crystal	space group	case	method	remark	result	experiment
LaAg3(CN)6·3H2O	P63/mcm	-	r2SCAN+rVV10	-	F_vib(50 K) 135 meV per atom; F_vib(100 K) 132 meV per atom; F_vib(200 K) 119 meV per atom; F_vib(298 K) 99 meV per atom; F_vib(600 K) 6 meV per atom; F_vib(1000 K) -166 meV per atom	-
BiNbO4	C2/c	-	r²SCAN	-	frequency of the lowest Γ-point optical mode (negative values denote imaginary frequencies) 68.48 cm⁻¹; isotropic average of the lattice thermal conductivity tensor at 300 K 1.643 W/(m·K); average κ_L at 300 K (isotopically pure) 1.643 W/(m·K)	-
(100) Sc2PtCuGa4 surface	Amm2	Ga termination above ScPt	r²SCAN	-	electron work function 4.2 eV	-
Pr2MoB2O9	P-1	Be replacing B (Be_B), site 2i at 0.24 0.75 0.84, in the growth that favours it most	r2SCAN with HSE06 band edges	-	formation energy with the Fermi level at midgap 1.27 eV	-
MnFeIr2	P4/mmm	-	r²SCAN	-	stiffness coefficient c11 360 GPa; stiffness coefficient c12 138 GPa; stiffness coefficient c13 191 GPa; stiffness coefficient c33 337 GPa; stiffness coefficient c44 177 GPa; stiffness coefficient c66 169 GPa	-
Ta3TiRh4Cu16	P-43m	at 6 GPa	r²SCAN	-	unit-cell parameter a 6.650 Å; density 11.40 g cm⁻³; mean nearest-neighbour distance 2.472 Å; shortest bond length from Ta to its first coordination sphere 2.757 Å; longest center-to-vertex distance in the Ta coordination polyhedron 2.869 Å; ΔV/V -2.702 %	-
BaSbO3	Fm-3m	-	derived from DFT (r2SCAN)	-	band gap of the r2SCAN starting point for G0W0 0.97 eV	-
CsLiB2Br8	R-3	-	HSE06	-	theoretical energy gap 6.0 eV	-
(110) Mo3Al2C surface	P4132	-	RPBE	on (110), next to Al and Mo	DFT-RPBE N2 dissociation barrier relative to the adsorbed molecule 0.96 eV; RPBE activation energy for N2 dissociation from the gas phase 0.28 eV; DFT-RPBE energy of side-by-side N2 dissociation products -2.18 eV; transition-state energy E_TS for dissociative adsorption of N2 with the RPBE functional 0.277 eV	-
Ac3Ta2N5S2	I4/mmm	-	r²SCAN	-	average volume of actinium atoms by Bader partitioning 21.4 Å^3; average volume of tantalum atoms by Bader partitioning 10.1 Å^3; average volume of nitrogen atoms by Bader partitioning 13.6 Å^3; average volume of sulfur atoms by Bader partitioning 26.9 Å^3	-
LiCu2O3	Pmmn	-	r²SCAN	-	cell volume per atom 10 Å³ per atom	-
In2GaSe2S	P3m1	-	r2SCAN+D4	-	electron band mass 0.14 m_e	-
Mn5Sn7	I4mm	Sn-119 Mossbauer data	r²SCAN	-	average isomer shift relative to CaSnO3 or SnO2 2.21 mm/s	-
HfSiO4	I41/amd	element: O	r2SCAN, with a core hole	-	average O 1s core-electron binding energy (CEBE) in the core-hole approach 528.65 eV; site-to-site spread in O 1s binding energy (max − min) 0.00 eV	-
Na3AsS3	P213	N replacing S (N_S)	r2SCAN with HSE06 band edges	-	(2+/1+) double donor level above the valence band 0.25 eV; (2+/1+) double donor level below the conduction band 3.19 eV; (0/1-) acceptor level above the valence band 1.83 eV; (0/1-) acceptor level below the conduction band 1.61 eV	-
Ta4Fe3	P6/mmm	-	r²SCAN	-	net spin moment 0.7 μ_B/atom	-
YAP (YAlO3)	-	-	r²SCAN	-	ε_inf 3.84; frequency of the softest optical mode at the Brillouin-zone center 130 cm⁻¹; highest optical phonon frequency for q → 0 including the nonanalytic term 762 cm⁻¹	electronic permittivity 3.7 (orthorhombic distorted perovskite (Pbnm), single crystal, along c, 300 K, spectroscopic ellipsometry)
CsNaCdSe2	I-4m2	-	r2SCAN+rVV10	-	density of states effective mass for electrons 0.22 m_e; effective density of states at the conduction band edge at 300 K 2.7e+18 cm⁻³; spacing of the two lowest CBs 1.73 eV; m_h 1.1 m_e; density-of-states mass m_d* for holes 1.6 m_e; 300 K effective density of valence-band states N_V 5.2e+19 cm⁻³	-
defect chalcopyrite ZnGa2S4	I-4	-	r²SCAN	signs depend on the cell's orientation	ionic contribution to the Pockels coefficient r41 -0.41 pm/V; ionic contribution to the Pockels coefficient r63 -0.31 pm/V; ionic contribution to the Pockels coefficient r51 0.06 pm/V; ionic contribution to the Pockels coefficient r13 0.05 pm/V	-
W2Al	P-3m1	-	r²SCAN	-	ħω_p 6.10 eV; v_F,rms 6.72 ×10⁵ m/s; ρ_0 × λ 9.53 ×10⁻¹⁶ Ω m²; lowest plasma frequency ω_p 5.40 eV; highest plasma frequency ω_p in any direction 6.43 eV; resistivity–mean free path product along the best axis 8.73 ×10⁻¹⁶ Ω m²	-
TaOsP	P-62m	-	PET-MAD-S 1.6 (machine-learned potential)	-	frequency of the lowest Γ-point optical mode (negative values denote imaginary frequencies) 75.76 cm⁻¹	-
CuZnF5	P21/c	-	r²SCAN	-	electron band mass 5.30 m_e	-
Hg2ZnTe3	Cc	F replacing Te (F_Te), site 4a at 0.12 0.43 0.36, in the growth that favours it most	r2SCAN+rVV10 with HSE06 band edges	further charges may be stable	formation energy E_f of the defect with charge +1 for a Fermi level at the top of the valence band 1.01 eV; formation energy E_f of the defect with charge -1 for a Fermi level at the top of the valence band 2.14 eV	-
Y2AgAuS4	P-6m2	-	r2SCAN and r2SCAN+rVV10	has imaginary modes	highest LO frequency of the IR-active modes 403 cm⁻¹	-
Ca5Rh	Pnma	-	r2SCAN+rVV10	-	density 2.48 g cm⁻³; formation energy ΔE_cp relative to the most competing phases -10 meV per atom; atomization energy per atom 3.02 eV per atom; density of states at the Fermi energy 0.64 per eV per atom	-
BiC3N3H6S6	P-1	-	r2SCAN+rVV10	-	VB1–VB2 splitting 0.00 eV	-
SrLaAg2	P4/mmm	-	r²SCAN	-	magnitude of e²qQ/h at the La site 1.79 MHz; highest zero-field quadrupole resonance frequency of the La nuclei 0.383 MHz; Ag-site V_zz -2.27 ×10²¹ V/m²; quadrupole asymmetry parameter for silver 0.00	-
(11-20) ordered Ga0.75Al0.25N surface	R3m	6.3 Å film	GGA-PBEsol	-	surface electron affinity χ 4.0 eV	-
fluorite-type LuH2	-	-	HISS	without LO-TO splitting	highest optical phonon frequency at Γ 1247 cm⁻¹	highest zone-centre phonon 1200 cm⁻¹ (powder, Raman spectroscopy)
Zn2Ta2O7	C2/m	hole transport	HSE06 + SOC	-	600 K Seebeck coefficient when doped to 1e+18 carriers per cubic centimeter 792 μV K⁻¹; 600 K Seebeck coefficient when doped to 1e+19 carriers per cubic centimeter 594 μV K⁻¹; 600 K Seebeck coefficient when doped to 1e+20 carriers per cubic centimeter 396 μV K⁻¹; 600 K Seebeck coefficient when doped to 1e+21 carriers per cubic centimeter 202 μV K⁻¹	-
Li5TiP3	C2/c	-	HSE06	-	theoretical energy gap 1.3 eV	-
La8ZnIn2	C2/m	-	r²SCAN	-	reflectivity for light of wavelength 450 nm 65 %; reflectivity for light of wavelength 550 nm 63 %; reflectivity for light of wavelength 633 nm 64 %; reflectivity for light of wavelength 650 nm 64 %	-